When monoclinic N5Sc6 in C2/m is calculated with r2SCAN+rVV10, the magnetization M is 0.00 μB per atom. We ran r2SCAN+U on cubic CrCs2F6Tl in Fm-3m and found that its magnetization M is 0.00 μB per atom. We ran r²SCAN on HfRu4Zn2Ge in P4/mmm and found that its magnetization M is 0.14 μB per atom. We ran r2SCAN+U on LiCuPu2O8 in Cmmm and found that its magnetization M is 0.00 μB per atom. We ran PBEsol on monoclinic IrU in P21/c (+3% uniaxial strain along [010]) and found that its magnetization M is 0.66 μB per atom. Experiment gives unstrained IrU (P21/c) a saturation moment per atom of 0.25 μB (2 K, magnetisation along the easy axis). We ran r2SCAN+rVV10 on monoclinic As2GaInTe2Zn2 in Pm and found that its magnetization M is 0.00 μB per atom. When β-B4O7Sn is calculated with HSE06, the magnetization M is 0.00 μB per atom. We ran HSE06 on tetragonal rutile O2V (+0.75% biaxial strain in the (110) plane) and found that its magnetization M is 0.33 μB per atom. We ran r²SCAN on cubic GeIr2Mn in Fm-3m (on the lattice of ZnIr2Ge) and found that its magnetization M is 1.25 μB per atom. We ran r2SCAN+rVV10 on Ba6Sb2PSe in P21/c and found that its magnetization M is 0.10 μB per atom. We ran PBEsol on SrMoF6 in I4/m (-1% uniaxial strain along [110]) and found that its magnetization M is 0.25 μB per atom. We ran vdW-DF-cx on triclinic BaNiO2S2Sr2 in P1 and found that its magnetization M is 0.25 μB per atom. We ran r2SCAN+U+rVV10 on orthorhombic CrFO in Pmmn and found that its magnetization M is 0.00 μB per atom. We ran BLYP on tetragonal CrHf4W in P4/mmm and found that its magnetization M is 0.24 μB per atom. We ran r²SCAN on cubic Fe4PtTa in F-43m and found that its magnetization M is 1.53 μB per atom. We ran r²SCAN on orthorhombic TaTiZn in Cmme and found that its magnetization M is 0.00 μB per atom. When Cu2Ni5O8 in P4/mnc is calculated with r2SCAN+U, the magnetization M is 0.00 μB per atom. We ran HSE06 on tetragonal AuNi5 in P4/mmm and found that its magnetization M is 0.76 μB per atom. When triclinic As2CuMg2O8 in P-1 is calculated with r²SCAN, the magnetization M is 0.00 μB per atom. We ran r²SCAN on cubic AsCrS in P213 and found that its magnetization M is 1.00 μB per atom. We ran BEEF-vdW on monoclinic AlCo3Pd3Pt in C2/c and found that its magnetization M is 0.72 μB per atom. When tetragonal KLiSn2 in I41/acd is calculated with LDA, the magnetization M is 0.00 μB per atom. We ran r²SCAN on orthorhombic CuMn3Ti4 in Pmmm and found that its magnetization M is 0.39 μB per atom. We ran r²SCAN on the (110) surface of CrPd4 in I4/m (8.6 Å film) (remark: not the ground state) and found that its magnetization M is 0.68 μB per atom.